Simulation summary

MgRh5 (space group Cmmm)
functional: PBEsol+DMFT
coefficient of the T-linear term in the electronic heat capacity: 23.526 mJ/(mol K²)

Ni4Y3Ge4 (space group Immm)
functional: r²SCAN
ΔE_hull: 26 meV per atom
atomization energy per atom: 4.98 eV per atom
total DOS at the Fermi energy: 0.53 per eV per atom
bare electronic specific heat coefficient γ: 13.9 mJ/(mol K²)
crystal density: 7.18 g/cm³

RuNiScY (space group F-43m)
functional: r²SCAN
ΔE_hull: 54 meV per atom
atomization energy per atom: 5.20 eV per atom
total DOS at the Fermi energy: 0.34 per eV per atom
bare electronic specific heat coefficient γ: 3.16 mJ/(mol K²)
crystal density: 6.89 g/cm³

Ga2PtRuLa (space group P4/nmm)
functional: r²SCAN
ΔE_hull: 6 meV per atom
atomization energy per atom: 5.13 eV per atom
total DOS at the Fermi energy: 0.65 per eV per atom
bare electronic specific heat coefficient γ: 7.60 mJ/(mol K²)
crystal density: 9.86 g/cm³
ΔE_f with SOC: -0.805 eV per atom

titanium monosulfide (TiS) (space group P63/mmc)
functional: PBEsol+DMFT
coefficient of the T-linear term in the electronic heat capacity: 4.634 mJ/(mol K²)

WRu4Al3 (space group I4/mmm)
functional: PBEsol+DMFT
coefficient of the T-linear term in the electronic heat capacity: 5.688 mJ/(mol K²)

Hf3Sc (space group Pmmn)
functional: r²SCAN
ΔE_hull: 10 meV per atom
atomization energy per atom: 5.77 eV per atom
total DOS at the Fermi energy: 0.68 per eV per atom
bare electronic specific heat coefficient γ: 6.40 mJ/(mol K²)
crystal density: 10.64 g/cm³
ΔE_f with SOC: 0.003 eV per atom

InB4N5 (space group Imm2)
functional: PET-OMAD-S (machine-learned potential)
lowest zone-center optical phonon frequency (negative if imaginary): 163.3 1/cm
directionally averaged linear coefficient of thermal expansion (CTE) at 300 K: 2.792 10⁻⁶/K
Grüneisen constant γ at 300 K: 0.930
constant-pressure heat capacity at 300 K: 117.6 J/(mol K)
standard entropy at 298.15 K: 75.59 J/(mol K)

ZnIr2Y2 (space group Immm)
functional: r²SCAN
ΔE_hull: 0.0 meV per atom
atomization energy per atom: 5.63 eV per atom
total DOS at the Fermi energy: 0.47 per eV per atom
bare electronic specific heat coefficient γ: 5.55 mJ/(mol K²)
crystal density: 10.46 g/cm³
ΔE_f with SOC: -0.832 eV per atom

Nd2MgCu2 (space group P4/mbm)
functional: r²SCAN
ΔE_hull: 0.0 meV per atom
total DOS at the Fermi energy: 0.88 per eV per atom
bare electronic specific heat coefficient γ: 10.40 mJ/(mol K²)
crystal density: 6.28 g/cm³

TcFr2F6 (space group P-3m1)
functional: r²SCAN
phonon contribution to the entropy (T = 50 K): 63.0 J/(mol K)
phonon contribution to the entropy (T = 100 K): 135.0 J/(mol K)
phonon contribution to the entropy (T = 200 K): 239.4 J/(mol K)
phonon contribution to the entropy (T = 298 K): 314.1 J/(mol K)
phonon contribution to the entropy (T = 600 K): 459.0 J/(mol K)
phonon contribution to the entropy (T = 1000 K): 570.6 J/(mol K)

Fe2TiO4 (space group C2/c)
functional: r2SCAN+U
heat capacity at constant volume (50 K): 18.9 J/(mol K)
heat capacity at constant volume (100 K): 53.9 J/(mol K)
heat capacity at constant volume (200 K): 109.2 J/(mol K)
heat capacity at constant volume (298 K): 137.2 J/(mol K)
heat capacity at constant volume (600 K): 163.8 J/(mol K)
heat capacity at constant volume (1000 K): 170.1 J/(mol K)
expt.: Fe2TiO4 (titanomagnetite, Fd-3m): heat capacity = 142.3 J/(mol K) (298 K)

Cu4Co3 (space group R3m)
functional: PBEsol+DMFT
coefficient of the T-linear term in the electronic heat capacity: 58.982 mJ/(mol K²)

germanium (Ge) (space group P42/mnm)
functional: PBEsol
lowest zone-center optical phonon frequency (negative if imaginary): 53.82 1/cm
directionally averaged linear coefficient of thermal expansion (CTE) at 300 K: 5.872 10⁻⁶/K
Grüneisen constant γ at 300 K: 0.666
constant-pressure heat capacity at 300 K: 23.27 J/(mol K)
standard entropy at 298.15 K: 33.12 J/(mol K)
expt.: Ge (Fd-3m): Grüneisen parameter = 0.72 (298 K), standard entropy = 31.09 J/(mol K) (298.15 K, evaluated compilation); Ge (diamond cubic, Fd-3m): linear thermal expansion coefficient = 5.7 10⁻⁶/K (298 K); Ge (diamond, Fd-3m): heat capacity = 23.2 J/(mol K) (300 K)

vanadium antimonate (VSbO4) (space group P21/c)
functional: r²SCAN
phonon contribution to the entropy (T = 50 K): 3.0 J/(mol K)
phonon contribution to the entropy (T = 100 K): 16.2 J/(mol K)
phonon contribution to the entropy (T = 200 K): 55.2 J/(mol K)
phonon contribution to the entropy (T = 298 K): 93.0 J/(mol K)
phonon contribution to the entropy (T = 600 K): 180.6 J/(mol K)
phonon contribution to the entropy (T = 1000 K): 252.6 J/(mol K)

CoFeO5P (space group Pnma)
functional: r2SCAN+U
phonon contribution to the entropy (T = 50 K): 6.4 J/(mol K)
phonon contribution to the entropy (T = 100 K): 29.6 J/(mol K)
phonon contribution to the entropy (T = 200 K): 84.8 J/(mol K)
phonon contribution to the entropy (T = 298 K): 134.4 J/(mol K)
phonon contribution to the entropy (T = 600 K): 245.6 J/(mol K)
phonon contribution to the entropy (T = 1000 K): 339.2 J/(mol K)